## monoclinic Mg(VO)2(PO4)2 (space group C2/m)
r2SCAN+U results
volume: 11.7 Å³/atom

## Ag3Si gate on a-ZrO2
r2SCAN results
remark: a learned potential made the glass; this method failed a lab check: effective work function on HfO₂
effective work function: 4.080 eV

## CaIn6Bi (space group Cmmm)
r2SCAN results
states at Fermi level with spin-orbit coupling: 0.50 per eV per atom

## Mg6SeS5 (space group C2/m), interstitial H, in the growth that favours it most
r2SCAN with HSE06 band edges results
formation energy with Fermi level at valence band top (charge +1): 0.27 eV
formation energy with Fermi level at valence band top (charge -1): 5.57 eV

## ScGeSbO6 (space group P42nm), Sb vacancy
HSE06 results
transition level above valence band (+3/+2): 0.22 eV
transition level below conduction band (+3/+2): 3.57 eV
transition level above valence band (-1/-2): 2.21 eV
transition level below conduction band (-1/-2): 1.58 eV
transition level above valence band (-4/-5): 2.53 eV
transition level below conduction band (-4/-5): 1.26 eV

## tetragonal SrCuF4 (space group I4/mcm), 300 K
r2SCAN results
lattice thermal conductivity (a): 3.6 W/(m K)
lattice thermal conductivity (b): 3.6 W/(m K)
lattice thermal conductivity (c): 3.7 W/(m K)

## trigonal Zn2GeF6 (space group P-31m), holes
HSE06 + SOC results
highest power factor over relaxation time (300 K): 8.4 ×10¹⁰ W/(m K² s)
highest power factor over relaxation time (600 K): 24 ×10¹⁰ W/(m K² s)
highest power factor over relaxation time (900 K): 41 ×10¹⁰ W/(m K² s)

## triclinic C12H13F3N2O5 (space group P1)
r2SCAN+rVV10 results
calculated band gap: 2.61 eV

## monoclinic Cs3RbK2I6 (space group C2/m)
r2SCAN+rVV10 results
energy above hull: 27 meV/atom
cohesive energy: 2.87 eV/atom
density: 3.64 g/cm³
formation energy with spin-orbit coupling: -1.710 eV/atom

## Na3Ca3AlP4 (space group P63mc), (11-20) surface, ending in Na (out of NaCaP) over CaP (out of NaCaP) and NaCaAlP2, from the bulk band edges
r2SCAN results
surface electron affinity: 1.09 eV

## Ti6O (space group P-31m), +1.2% uniaxial strain along [0001]
r2SCAN results
volume: 15.3 Å³/atom
experimental value: unstrained Ti6O (P-31m): volume 15.43 Å³/atom (diffraction)

## Mo3CrC3 (space group Pmn21)
r2SCAN results
volume: 10.8 Å³/atom

## trigonal Ba2La3Ti2Nb2O15 (space group P-3c1)
r2SCAN+U results
magnetisation: 0.036 T
spin polarisation at Fermi level: 100 %

## tetragonal Mn2FeGe (space group P4/mmm)
r2SCAN results
elastic constant (C11): 161 GPa
elastic constant (C12): 73.1 GPa
elastic constant (C13): 90.2 GPa
elastic constant (C33): 142 GPa
elastic constant (C44): 98.0 GPa
elastic constant (C66): 73.2 GPa

## LaCoAl (space group C2/m)
r2SCAN results
mean interband ε2 from 800 to 2500 nm: 33

## tetragonal SnSi2 (space group I4_1/amd), biaxially strained by -0.8% in the (110) plane
GFN1-xTB (tight binding) results
volume: 24.8 Å³/atom

## monoclinic Ba3Au4Si4 (space group C2/m)
r2SCAN results
shear modulus: 29.0 GPa
Young's modulus: 75.9 GPa
Poisson ratio: 0.31
density: 8.12 g/cm³
hydrostatic bulk modulus: 63.9 GPa
universal anisotropy index: 0.36

## monoclinic K3Y2PuS6 (space group C2/m)
r2SCAN+rVV10 results
distance to the next valence band of its spin: 0.10 eV
distance to the valence top of the other spin: 1.49 eV

## Ta3Nb3Ir2 (space group Pmm2)
r2SCAN results
states at Fermi level with spin-orbit coupling: 0.42 per eV per atom
cohesive energy with spin-orbit coupling: 7.33 eV/atom

## hexagonal Zr2TaB6 (space group P6/mmm)
r2SCAN results
interband ε2 (3 eV): 14
interband ε2 (5 eV): 8.8

## cubic BaNi4InO7 (space group F-43m), parallel spins
optPBE-vdW results
net magnetic moment: 0.69 μB/atom

## monolayer ZrS3 on TiC(100)
r2SCAN+rVV10 with HSE06 band edges results
remark: this method failed a lab check: a barrier's change between two contacts, against spectra
electron barrier: 0.106 eV
hole barrier: 1.917 eV

## monoclinic HfS2 (space group P2_1/m)
HSE06 results
calculated least direct gap: 2.24 eV
calculated band gap with spin-orbit coupling: 1.97 eV
calculated least direct gap with spin-orbit coupling: 2.25 eV
experimental value: HfS2 (1T octahedral layered, P-3m1): band gap 1.96 eV

## Ta2PtSe7 (space group C2/m)
r2SCAN+rVV10 results
states at the Fermi level: 0.10 per eV per atom

## HfRuP (space group P-62m), (10-10) surface, ending in half a plane of Ru over P and, on the other side, ending in half a plane of Ru over HfRuP
r2SCAN results
mean surface energy: 2.19 J/m²
mean tensile surface stress averaged over directions: 3.9 N/m

## Bi6MgNb3O18 (space group P1)
r2SCAN results
bulk modulus: 71 GPa

## B2 MnZn
PBEsol results
net magnetic moment: 1.39 μB/atom

## monoclinic ordered WSe0.5S1.5 (space group Pm)
r2SCAN+rVV10 shifted to the HSE06 gap results
refractive index at 589 nm (perpendicular to the ab plane): 3.04
refractive index at 589 nm (along b): 4.31
refractive index at 589 nm (along a): 4.33

## monoclinic Mn2Pd3Pt2 (space group C2/m)
r2SCAN results
states at the Fermi level: 0.81 per eV per atom

## Ba3MgTa2O9 (space group P-3m1), K on Ba's site, site 2d at 1/3 2/3 0.34, in the growth that favours it most
r2SCAN with HSE06 band edges results
remark: further charges may be stable
formation energy with Fermi level at valence band top (charge +1): 1.43 eV
formation energy with Fermi level at valence band top (charge 0): 1.33 eV
formation energy with Fermi level at valence band top (charge -1): 2.03 eV

## orthorhombic LiSr2AlSi2 (space group Ibam)
r2SCAN results
permittivity at 633 nm (ε1): 16
permittivity at 633 nm (ε2): 14

## orthorhombic La3VO6 (space group Cmc2_1), 600 K
r2SCAN+U results
lattice thermal conductivity (a): 1.6 W/(m K)
lattice thermal conductivity (b): 1.4 W/(m K)
lattice thermal conductivity (c): 1.9 W/(m K)